Calculated properties

- rock-salt cadmium oxide, -1.5% equibiaxial strain in (111): SevenNet-0 (machine-learned potential) lowest optical phonon frequency at Γ (imaginary shown as negative) 244.2 cm⁻¹
- HfTe (P-6m2): r2SCAN+D4 magnetic moment 0.00 μ_B/atom
- Cs$_{2}$Ca(TeO$_{3}$)$_{2}$ (R$\bar{3}$m): r2SCAN+rVV10 computed band-gap energy 4.07 eV
- LaLiSi$_{3}$ (I4mm): PET-MAD-S 1.6 (machine-learned potential) lowest optical phonon frequency at Γ (imaginary shown as negative) -75.42 cm⁻¹
- Rb2NbClF6 (Fmm2): HSE06+D3 E$_{form}$ -3.01 eV/atom
- Y$_{2}$SeS$_{2}$ (Pnma): r²SCAN D$_{calc}$ 4.74 g/cm^3, energy relative to the most stable decomposition products 15 meV/atom, cohesion energy 5.66 eV/atom
- ZnTe (F-43m): rSCAN hole effective mass (harmonic mean over directions) 0.226 m0 [lab value: hole mass 0.65 m_e (298 K)]
- LiBi(IO$_{3}$)$_{4}$ (Cc): r2SCAN+rVV10 cell volume per atom 14.8 Å^3/atom
- BaHgSn (P6$_{3}$/mmc): r²SCAN D$_{calc}$ 7.39 g/cm^3, cohesion energy 2.62 eV/atom, DOS at the Fermi level 0.09 per eV per atom
- LiInGeO4 (Imma): r²SCAN E$_{form}$ -1.91 eV/atom
- MgPdSn (P-62m): r²SCAN D$_{calc}$ 7.31 g/cm^3, energy relative to the most stable decomposition products 31 meV/atom, cohesion energy 3.54 eV/atom, DOS at the Fermi level 0.28 per eV per atom
- Cs2Al[B(OH)4](OH)4 (P-4): r²SCAN E$_{form}$ -1.70 eV/atom
- ScTi$_{2}$Co (Cmcm): PBE magnetic moment 0.00 μ_B/atom
- YScS$_{2}$ (R$\bar{3}$m): r²SCAN ρ(300 K) 31.1 μΩ cm
- Mn$_{5}$Ge$_{3}$N (P6$_{3}$/mcm): r²SCAN highest magnetic moment on any atom 3.27 μB, saturation magnetic polarisation J$_{s}$ 0.00 T, absolute value of the spin polarization at E$_{F}$ 0.0 %, energetic preference for ferromagnetism over the lowest-lying alternative ordering -82 meV per magnetic atom
- Cr (Im-3m): PBE cell volume per atom 11.5 Å^3/atom [lab value: volume 11.99 Å³/atom (diffraction)]
- Pt (Fm-3m): PBEsol N(E) within ~0.2 eV of E$_{F}$ 1.784 states/eV per atom, mean magnitude of the group velocity on the Fermi surface 4.430 10⁵ m/s, direction-averaged Drude plasma frequency 8.838 eV, bulk resistivity × MFP, directional mean 3.474 10⁻¹⁶ Ω m² [lab value: plasma energy 5.15 eV (Drude fit by eye to infrared optical constants)]
- LiV2O4 (Imma): r2SCAN+U D$_{calc}$ 4.07 g/cm^3
- VTcCl6 (P31m): r2SCAN+rVV10 D$_{calc}$ 3.18 g/cm^3, energy relative to the most stable decomposition products -38 meV/atom, cohesion energy 3.81 eV/atom
- Na$_{5}$VS$_{4}$Cl$_{2}$ (Amm2): r2SCAN+rVV10 D$_{calc}$ 2.11 g/cm^3, energy relative to the most stable decomposition products 54 meV/atom, cohesion energy 3.62 eV/atom
- B2 YAu (Pm-3m): PBE D$_{calc}$ 10.13 g/cm^3, energy relative to the most stable decomposition products 29 meV/atom, cohesion energy 4.49 eV/atom, DOS at the Fermi level 0.56 per eV per atom
- Sr$_{2}$ZrSnO$_{6}$ (P4mm): PBE (remark: doubtful) hole effective mass (harmonic mean over directions) 1.400 m0
- Rb$_{2}$NbBr$_{6}$Cl (Fd$\bar{3}$m): r²SCAN D$_{calc}$ 3.54 g/cm^3, energy relative to the most stable decomposition products 29 meV/atom, cohesion energy 3.17 eV/atom
- K$_{4}$ZrTe$_{3}$Se (Pnma): r2SCAN+rVV10 magnetic moment 0.00 μ_B/atom
- Ti$_{2}$CuGa (I4/mmm): PBEsol E$_{form}$ -0.33 eV/atom
- HfWC (P3m1): PET-MAD-S 1.6 (machine-learned potential) c$_{44}$ 85.34 GPa, Hill-averaged Poisson ratio 0.295, isotropic aggregate V$_{P}$ 5.048 km s⁻¹, isotropic aggregate V$_{S}$ 2.722 km s⁻¹, θ$_{D}$^el 376.8 K
- CsIrO$_{4}$ (C2/c): DD-r2SCANH with spin-orbit coupling excess of the smallest direct bandgap over the fundamental bandgap at the DD-r2SCANH level 0.03 eV
- copper(I) bromide-IV: r2SCAN+D4 E$_{form}$ -0.30 eV/atom [lab value: CuBr (F-43m): formation enthalpy -105.02 kJ/mol (298 K)]
- Rb$_{2}$YIO$_{6}$ (Fm$\bar{3}$m): PBE E$_{form}$ -1.61 eV/atom
- Ca$_{2}$LuO$_{2}$N (I4/mmm): r²SCAN E$_{form}$ -2.79 eV/atom
- WReB (Fmmm): PBEsol ω$_{ln}$ 18.6 meV, intrinsic London penetration depth 43 nm, ξ$_{clean}$ 55 nm, superconducting gap anisotropy on the Fermi surface 24 %, electron–phonon coupling constant times mean square phonon energy 505 meV²
- KCaBi (P$\bar{6}$2m): r2SCAN+rVV10 E$_{form}$ -0.78 eV/atom